rhombohedral Cd3Hg2Se2Te3 (space group R3m) by Stillinger-Weber (force field) -> volume per atom 31.3 Å³/atom
tetragonal tantalum tetratelluride (space group P4/mcc) by r2SCAN meta-GGA -> volume per atom 30.3 Å³/atom; vs observed: TaTe4 (P4cc): volume = 28.89 Å³/atom (diffraction)
Fe2SBr2 (space group C2/m) by r2SCAN+rVV10 -> volume per atom 22.0 Å³/atom
tetragonal DyCuBi2 intermetallic (space group P4/nmm) by r2SCAN meta-GGA -> volume per atom 24.4 Å³/atom
CrB (space group Cmcm) by SCAN+rVV10 -> volume per atom 8.2 Å³/atom; vs observed: volume = 8.55 Å³/atom (diffraction)
monoclinic Mn2Pd3Au2 intermetallic (space group C2/m) by r2SCAN meta-GGA -> volume per atom 15.7 Å³/atom
monoclinic Ru3Co2Al5 intermetallic (space group P2/m) by GGA-PBEsol -> volume per atom 12.5 Å³/atom
WZr3C4 (space group Amm2) by GGA-PBEsol -> volume per atom 15.1 Å³/atom
monoclinic ordered LaZn1.5Cd2.5 (space group C2) by GGA-PBEsol -> volume per atom 22.6 Å³/atom
rhombohedral Li4Mg intermetallic (space group R-3m) by r2SCAN meta-GGA -> volume per atom 21.1 Å³/atom
WMoPt2 (space group Pmmm) by vdW-DF2 -> volume per atom 16.8 Å³/atom
hexagonal strontium aluminum germanide (SrAlGe) (space group P-6m2) by GGA-PBEsol -> volume per atom 24.8 Å³/atom
monoclinic barium titanium selenide (space group C2/m) by r2SCAN+rVV10 -> volume per atom 25.9 Å³/atom
orthorhombic ordered Si0.5Ge0.5 (space group Imm2) by GGA-PBEsol -> volume per atom 22.5 Å³/atom
Au7Al (space group Fm-3m) by mBEEF -> volume per atom 16.6 Å³/atom
Y4ScRu5 (space group P4/mmm) by r2SCAN meta-GGA -> volume per atom 18.9 Å³/atom
orthorhombic In3AsSe3 (space group Pmm2) by r2SCAN meta-GGA -> volume per atom 30.0 Å³/atom
orthorhombic rhodium palladium boride (Rh4PdB2) (space group Ima2) by r2SCAN meta-GGA -> volume per atom 12.2 Å³/atom
trigonal indium copper titanium chloride (InCuTiCl6) (space group P312), +0.75% isotropic strain within the (0001) plane by r2SCAN meta-GGA -> volume per atom 26.4 Å³/atom
triclinic CuH2C10O4F12 (space group P-1) by r2SCAN+rVV10 -> volume per atom 11.2 Å³/atom; vs observed: volume = 12.02 Å³/atom (100 K, diffraction)
monoclinic potassium lanthanum actinium telluride (K2LaAcTe4) (space group P2/m) by r2SCAN+rVV10 -> volume per atom 39.6 Å³/atom
Nb3V2Cr (space group Cmmm) by HSEsol -> volume per atom 14.9 Å³/atom
hexagonal rhenium gallium carbide (Re2GaC) (space group P63/mmc), P = 10 GPa by r2SCAN meta-GGA -> volume per atom 12.1 Å³/atom
trigonal NiPdBi2 intermetallic (space group P-3m1) by r2SCAN meta-GGA -> volume per atom 20.9 Å³/atom
Ta2W5 (space group R-3m) by r2SCAN meta-GGA -> volume per atom 16.4 Å³/atom
epsilon-trinickel nitride by r2SCAN meta-GGA -> volume per atom 9.6 Å³/atom
Cs2UI2Br4 (space group I4/mmm) by r2SCAN+U -> volume per atom 42.9 Å³/atom
Ti4RhCu3 (space group P4mm) by GGA-PBEsol -> volume per atom 14.1 Å³/atom
orthorhombic barium indium germanide (Ba4InGe3) (space group Pmm2) by r2SCAN meta-GGA -> volume per atom 35.3 Å³/atom
triclinic BaLa8CoSi6O26 (space group P1) by r2SCAN+U -> volume per atom 13.8 Å³/atom
tetragonal sodium gallium sulfide (NaGaS2) (space group I-42d) by HSE06 hybrid DFT -> volume per atom 23.2 Å³/atom
cubic KBaYWO6 (space group F-43m) by r2SCAN meta-GGA -> volume per atom 14.5 Å³/atom